Compound  Space group  System  Functional  Remark  Result  expt.
Al6Si4Sb  R-3c  -  DFT (PBEsol)  -  density 3.42 g/cm^3; total DOS at the Fermi energy 0.45 per eV per atom  -
Na₂PtTe₂  Immm  -  r²SCAN+rVV10  -  min. optical phonon freq. (Γ point) 21 cm⁻¹; highest zone-centre phonon wavenumber with the longitudinal-optical (LO) correction 217 cm⁻¹  -
B2 CoAl  Pm-3m  +0.8% biaxial strain in the (001) plane  DFT (PBEsol)  -  in-plane ρ0 × λ (⊥ c) 16.45 10⁻¹⁶ Ω m²; ρ0λ along c 18.40 10⁻¹⁶ Ω m²; strain-induced change in total energy 1.533 meV/atom; average in-plane stress (tensile positive) 2.667 GPa  -
BiPSeS₃  P-1  -  DD-r²SCANH with spin-orbit coupling  -  Eg^dir − Eg (DD-r2SCANH) 0.05 eV  -
NaSr2BrO6  C2/m  -  G0W0@r²SCAN  -  minimum direct G0W0 band gap (r2SCAN starting point) 4.02 eV; minimum direct gap minus fundamental gap from G0W0 on top of r2SCAN 0.00 eV  -
B1 CaS  -  -  DFT-LDA  -  mean clamped-ion dielectric constant 5.396; n_avg (long-wavelength limit, mean over directions) 2.323; double refraction (ne − no) 0.000  -
Cs₂NaBi₃  P6₃/mmc  -  DFT (PBE)  -  density 6.05 g/cm^3; formation energy with respect to competing phases 24 meV/atom; cohesive energy Ec 2.03 eV atom⁻¹; total DOS at the Fermi energy 0.15 per eV per atom  -
Sr₄Cd₃Se₇  R3  temperature: 300  Boltzmann equation in PET-MAD, on a structure that the potential relaxed and DFT didn't  -  mean lattice thermal conductivity κL at 300 K (BTE, machine learning potential) 0.75 W/mK; MLIP-BTE lattice thermal conductivity κL in the best-conducting direction at 300 K 0.77 W/mK; LTC in the most thermally resistive direction at 300 K from the phonon Boltzmann equation with MLIP force constants 0.75 W/mK; κL anisotropy (max/min) at 300 K from the phonon BTE with an ML potential 1.04; directionally averaged lattice thermal conductivity κL of the isotopically pure crystal at 300 K from the phonon BTE with an ML potential 0.76 W/mK; MLIP-predicted mean relative line width of the phonon modes at 300 K from the Peierls-Boltzmann equation 6.7 %  -
Nb₂WCN₂  P3m1  -  DFT (PBEsol)  doubtful  electrical resistivity at 300 K 38 μΩ·cm  -
In2Ga2SSe3  P3m1  -  rVV10  -  directional harmonic mean hole mass ⟨1/mh*⟩⁻¹ 0.123 m₀  -
Zn₂W₃O₈  P6₃mc  -  r2SCAN meta-GGA  -  density 9.34 g/cm^3; cohesive energy Ec 5.80 eV atom⁻¹  -
AcCl3  P63/m  gap: HSE06, wavelength: 589, thickness: 500  r²SCAN+rVV10 with independent particles and HSE06's gap, at long wavelengths  -  independent-particle refractive index in the long-wavelength limit 1.83; Δn(ω→0) in the IPA 0.028  -
AgPdSn₂  P-3m1  -  DFT (PBE)  -  E_f -0.2 eV atom⁻¹  -
NaGe₂N₃  Cmc2₁  -  r2SCAN meta-GGA  -  G 86 GPa; tensile modulus 216 GPa  -
alpha-MoB2  P6/mmm  at 10 GPa  DFT-LDA  -  theoretical band gap Eg 0.0 eV  MoB2 (hexagonal, P6/mmm) at ambient pressure: band gap = 0 eV (metallic, no gap)
face-centered cubic Pt  -  -  DFT-LDA  -  cell volume per atom 15 Å3/atom  volume = 15.08 Å³/atom (diffraction)